First-principles data

TeSO4 (space group Cc), Te-site Bi | r2SCAN, against HSE06's band edges | defect acceptor level above the valence band edge: 1.17 eV | min(ET − EV, EC − ET) for the deepest defect level: 1.17 eV
irarsite (IrAsS) (space group P213) | r2SCAN | K0: 182 GPa
NaSrHfNbO6 (space group F-43m) | HSE06 | calculated smallest valence-to-conduction band separation at the same k-point: 4.04 eV | calculated band gap with SOC: 3.99 eV | density: 6.06 g/cm^3 | ΔE vs. competing phases: 24 meV atom⁻¹
InGaO3 II | r2SCAN | conduction-band Fröhlich electron–phonon coupling constant: 1.05 | binding energy of the electron polaron: 75 meV | electron effective mass including polaronic renormalisation: 0.27 m₀ | Frohlich coupling strength for holes: 3.40 | binding energy E_pol of a hole polaron: 254 meV | mean energy of the longitudinal polar phonons: 70 meV
(211) Cu5Sc5O13 surface (space group P1), O-terminated, with 2 O beneath, from the bulk band edges | HSE06 | CBM depth below vacuum: 5.05 eV
(10-10) Zr4GaC3 surface (space group P63/mmc) | r2SCAN | vacuum work function: 3.43 eV
CdHg2ZnTe4 (space group P-4m2) | LDA | K0: 48 GPa
PbAt2, 2D form, bilayer, one layer rotated by 180°, At directly above Pb | HISS+SOC | CBM depth below vacuum: 4.45 eV
α-Al2O3, interstitial Ru | DD-RSH-CAM (remark: further charges may be stable) | ε(3+/2+) − Ev: 2.94 eV | Ec − ε(3+/2+): 7.12 eV | ε(2+/+) − Ev: 6.78 eV | Ec − ε(2+/+): 3.28 eV
C18H16BrNO4 (space group P21) | r2SCAN+rVV10 | N-site Vzz: -7.71 ×10²¹ V/m² | ηQ(N): 0.18 | N quadrupolar coupling magnitude: 3.81 MHz | highest ν_NQR(N): 3.03 MHz | Br-site Vzz: 77.9 ×10²¹ V/m² | ηQ(Br): 0.11
Ga2Al2As3Sb (space group C2) | SG4 | wavenumber of the lowest-lying optical phonon at the Brillouin zone centre (negative if imaginary): 66.42 cm-1
ScCu6Au6 (space group Immm) | r2SCAN | E_form: -0.21 eV/atom
TaPtAl (space group F-43m), -3.6% uniaxial strain along [110] | LDA | energy relative to the unstrained structure: 16.56 meV atom⁻¹ | uniaxial tensile stress (negative in compression): -7.867 GPa
ZrV2Al2 (space group P4/mbm) | r2SCAN+SOC | density of electronic states g(E) within roughly 0.2 eV on either side of the Fermi level: 0.844 states/eV per atom
Mg2Fe3Ge (space group R-3m) | MS0 (remark: doubtful: it includes the strain energy of another functional's geometry) | E_form: -0.13 eV/atom
AgCuHgSiS4 (space group I-4) | r2SCAN | average QTAIM atomic volume of Ag: 21.1 Å3 | average QTAIM atomic volume of Cu: 13.8 Å3 | average QTAIM atomic volume of Hg: 24.1 Å3 | average QTAIM atomic volume of Si: 6.1 Å3 | average QTAIM atomic volume of S: 25.1 Å3
BaGe2As2 (space group P42mc), Ba monovacancy, Wyck. 2a, frac. coords. 0 0 0, most defect-favoring growth limit | r2SCAN+rVV10 with HSE06 band edges | E_f(q = 0, EF = E_VBM): 0.95 eV | E_f(q = -1, EF = E_VBM): 0.96 eV | E_f(q = -2, EF = E_VBM): 1.00 eV
ScHf3Co4 (space group Pmmm) | r2SCAN | Sc 3d contribution to N(EF) in states per eV per Sc atom: 0.32 | Hf 5d contribution to N(EF) in states per eV per Hf atom: 0.45 | Co 3d contribution to N(EF) in states per eV per Co atom: 0.16
AgCu2PSe4 (space group I-42m) | r2SCAN | static k value: 13.3
K2GeSe3 (space group P-1), Se vacancy, site 2i at 0.37 0.81 0.92 | r2SCAN+rVV10 with HSE06 band edges (remark: further charges may be stable) | ε(2+/+) − Ev: 0.20 eV | Ec − ε(2+/+): 2.47 eV | ε(+/0) − Ev: 0.66 eV | Ec − ε(+/0): 2.01 eV
YNiSi (space group P-6m2) | PBEsol | mean ρ0 × λ over crystal directions: 9.816 10⁻¹⁶ Ω m² | basal-plane ρλ: 12.29 10⁻¹⁶ Ω m² | ρ0λ along c: 7.001 10⁻¹⁶ Ω m² | Voigt-Reuss-Hill Poisson ratio ν_VRH: 0.313 | longitudinal wave velocity of the polycrystalline aggregate: 5.535 km/s | vt (polycrystal): 2.889 km/s
InYAl2N4 (space group P3m1), under +3% of biaxial strain in the (0001) plane (on the ordered crystal's own axes) | r2SCANh | calculated largest gap near EF: 2.360 eV | calculated energy of the lowest unoccupied state relative to the highest occupied state: 2.360 eV
Ba2ZrTaO6 (space group Fm-3m) | r2SCAN | atomic volume: 14.3 Å3/atom
Ba2NdMoO6 (space group P-1) | r2SCAN+U | atomic volume: 15.7 Å3/atom [expt.: volume 15.36 Å³/atom (diffraction)]